First-principles data

[r²SCAN with the coupling to phonons] B20 NiSi in P213: r2SCAN electronic specific heat coefficient γ, including any spin-orbit correction = 1.61 mJ/(mol K²) [experiment: NiSi (Pnma): Sommerfeld coefficient 1.73 mJ/(mol K²)]
[r²SCAN with the coupling to phonons] orthorhombic CMo2, spin-orbit: if heavy: r2SCAN electronic specific heat coefficient γ, including any spin-orbit correction = 6.40 mJ/(mol K²) [experiment: Sommerfeld coefficient 3.41 mJ/(mol K²) for MoC0.5 (α-CMo2, orthorhombic, carbon ordered, low-temperature heat capacity)]
[r²SCAN with the coupling to phonons] α-AlC2Ti3: r2SCAN electronic specific heat coefficient γ, including any spin-orbit correction = 5.16 mJ/(mol K²) [experiment: Sommerfeld coefficient 4.5 mJ/(mol K²) (MAX phase, low-temperature heat capacity)]